ScPtCd in I4mm by DFT (PBEsol) -> lowest optical phonon at the zone centre (negative if imaginary) 108.1 cm⁻¹
silicon ditelluride (SiTe2) in I-42d, uniaxial strain ε = -0.8% along [001] by DFT (r2SCAN) -> lowest optical phonon at the zone centre (negative if imaginary) 47.00 cm⁻¹, mean lattice thermal conductivity at 300 K 3.087 W/(m K), lattice thermal conductivity across the c axis at 300 K 2.862 W/(m K), lattice thermal conductivity along the c axis at 300 K 3.537 W/(m K), mean lattice thermal conductivity at 300 K with a single isotope of each element 3.196 W/(m K)
strontium magnesium sulfide SrMgS4 in I222 by r²SCAN+D3(BJ)-ATM -> lowest optical phonon at the zone centre (negative if imaginary) 97.44 cm⁻¹, mean electronic relative permittivity 5.373, long-wavelength refractive index (mean over directions) 2.318
MoIrNi intermetallic in P2_1/m by SevenNet-l3i5 (machine-learned potential) (remark: doubtful: it relaxed to a cell whose proportions differ from the given one's by over 8%) -> lowest optical phonon at the zone centre (negative if imaginary) 88.63 cm⁻¹
zirconium indium boride Zr3InB in Pm-3m by PET-MAD-S 1.6 (machine-learned potential) -> lowest optical phonon at the zone centre (negative if imaginary) 115.7 cm⁻¹
InScGe2O7 in C2 by DFT (r2SCAN) -> lowest optical phonon at the zone centre (negative if imaginary) 60.95 cm⁻¹, mean electronic relative permittivity 3.583, long-wavelength refractive index (mean over directions) 1.893
CuAuZnGeS4 in I-4 by DFT (PBEsol) -> lowest optical phonon at the zone centre (negative if imaginary) 25.18 cm⁻¹
Mg2CdAu3Zn2 in Immm by SevenNet-0 (machine-learned potential) -> lowest optical phonon at the zone centre (negative if imaginary) 23.62 cm⁻¹
RbCd4P2Sb in R-3m by DFT (r2SCAN) -> lowest optical phonon at the zone centre (negative if imaginary) 31.80 cm⁻¹
SnPb2Se3 in P-3m1 by DFT (PBEsol) -> lowest optical phonon at the zone centre (negative if imaginary) 42.70 cm⁻¹
Hf2ZrIn in P4/mmm by DFT (PBEsol) -> lowest optical phonon at the zone centre (negative if imaginary) 80.08 cm⁻¹
indium(II) telluride (InTe) in R3m, (0001) biaxial strain, ε∥ = -4.5%, ε⊥ = 0 by rev-vdW-DF2 -> lowest optical phonon at the zone centre (negative if imaginary) 32.85 cm⁻¹
NiAs-type ScTe in P63/mmc, -2% biaxial strain in the (11-20) plane by hybrid DFT (HSE06) -> lowest optical phonon at the zone centre (negative if imaginary) 125.8 cm⁻¹
PbO2 in I41/amd, +3% biaxial strain in the (100) plane, other dimensions held by DFT (PBEsol) -> lowest optical phonon at the zone centre (negative if imaginary) 77.66 cm⁻¹
rocksalt lead(II) selenide, uniaxial strain ε = -1.2% along [111] by DFT (r2SCAN) -> lowest optical phonon at the zone centre (negative if imaginary) 28.05 cm⁻¹
LiTiPdAl intermetallic in F-43m by PET-MAD-S 1.6+D3(BJ) (machine-learned potential) -> lowest optical phonon at the zone centre (negative if imaginary) 208.0 cm⁻¹
Hf2PdCu2 intermetallic in I4/mmm by DFT (r2SCAN) -> lowest optical phonon at the zone centre (negative if imaginary) 70.95 cm⁻¹
Mg2Cd3SeTe4 in R3m, (10-10) biaxial strain, ε∥ = +2.4%, ε⊥ = 0 by hybrid DFT (HSE06) -> lowest optical phonon at the zone centre (negative if imaginary) 24.24 cm⁻¹
Bi2GeO5 in Cmc2_1, -0.75% equibiaxial strain in (100) by DFT (r2SCAN) -> lowest optical phonon at the zone centre (negative if imaginary) 55.79 cm⁻¹, mean electronic relative permittivity 4.861, long-wavelength refractive index (mean over directions) 2.205
La2Mn2O3Te2 in I4/mmm, -1.6% biaxial strain in the (100) plane by DFT (PBEsol) -> lowest optical phonon at the zone centre (negative if imaginary) 55.92 cm⁻¹
Hf3Pd2Zn intermetallic in P4mm by DFT (PBEsol) -> lowest optical phonon at the zone centre (negative if imaginary) 67.35 cm⁻¹
Mn4Pd4Pt5 intermetallic in I4/m by PET-OMat-S (machine-learned potential) -> lowest optical phonon at the zone centre (negative if imaginary) 62.84 cm⁻¹
InGaP2 in Cmmm by r²SCAN+D3(BJ) -> lowest optical phonon at the zone centre (negative if imaginary) 19.86 cm⁻¹, mean electronic relative permittivity 8.899, long-wavelength refractive index (mean over directions) 2.983
LaAg2Al2 intermetallic in I4/mmm by DFT (r2SCAN) -> lowest optical phonon at the zone centre (negative if imaginary) 62.61 cm⁻¹
MgAg2Cu intermetallic in I4/mmm, -2.4% equibiaxial strain in (110) by EAM (force field) -> lowest optical phonon at the zone centre (negative if imaginary) 118.0 cm⁻¹
lithium tungsten oxide (Li2WO4) in Fd-3m by DFT (PBEsol) -> lowest optical phonon at the zone centre (negative if imaginary) 95.12 cm⁻¹, mean lattice thermal conductivity at 300 K 1.760 W/(m K), mean lattice thermal conductivity at 300 K with a single isotope of each element 1.772 W/(m K)
Ti2SiMoC4 in C2/m by PET-OMat-S (machine-learned potential) -> lowest optical phonon at the zone centre (negative if imaginary) -29.00 cm⁻¹
Cu3Sn in P63/mmc, +3% biaxial strain in the (11-20) plane, other dimensions held by PET-MAD-S 1.6 (machine-learned potential) -> lowest optical phonon at the zone centre (negative if imaginary) 71.75 cm⁻¹
tungsten sulfide tetrachloride (WSCl4) in P-1, pressurized to 2 GPa by rVV10 -> lowest optical phonon at the zone centre (negative if imaginary) 55.98 cm⁻¹
In2SnTe in I-42d by DFT (r2SCAN) -> lowest optical phonon at the zone centre (negative if imaginary) 35.90 cm⁻¹, mean lattice thermal conductivity at 300 K 4.374 W/(m K), lattice thermal conductivity across the c axis at 300 K 4.468 W/(m K), lattice thermal conductivity along the c axis at 300 K 4.186 W/(m K), mean lattice thermal conductivity at 300 K with a single isotope of each element 4.410 W/(m K)
CdI2-type tin(IV) selenide, pressurized to 4 GPa by r²SCAN+D3(BJ) -> lowest optical phonon at the zone centre (negative if imaginary) 140.6 cm⁻¹, mean lattice thermal conductivity at 300 K 7.932 W/(m K), lattice thermal conductivity across the c axis at 300 K 10.24 W/(m K), mean lattice thermal conductivity at 300 K with a single isotope of each element 8.131 W/(m K); vs observed: SnSe2 (P-3m1) at ambient pressure: thermal conductivity = 0.9 W/(m K) (single crystal, along c, 300 K, laser flash), thermal conductivity = 6.9 W/(m K) (single crystal, in the basal plane, 300 K, laser flash)
Cu2Ga2Se3Te in C2, +3.6% [100]/[010] shear strain by SevenNet-l3i5 (machine-learned potential) -> lowest optical phonon at the zone centre (negative if imaginary) 57.94 cm⁻¹